Measured properties

UTeAs (I4/mmm, powder, for U, 4.2 K) | experimental | ordered moment 1.6 μB